Calculated properties

AgPO3 (P21/c)
functional: r2SCAN
incompressibility: 24 GPa

CsTl2F7 (No. 65)
functional: r2SCAN
incompressibility: 64 GPa

YFe3Al9 (No. 12)
functional: r2SCAN
incompressibility: 111 GPa

MgZr2Al3 (No. 166)
functional: r2SCAN
incompressibility: 106 GPa

YMo2Si2C (No. 123)
functional: r2SCAN
incompressibility: 186 GPa

MgAuZn (No. 194)
functional: r2SCAN
incompressibility: 90 GPa

C10H8O2 (No. 4)
functional: r²SCAN+rVV10
incompressibility: 13 GPa

zinc blende HgTe
functional: optB86b-vdW
incompressibility: 38 GPa
experimental value: bulk modulus = 42.3 GPa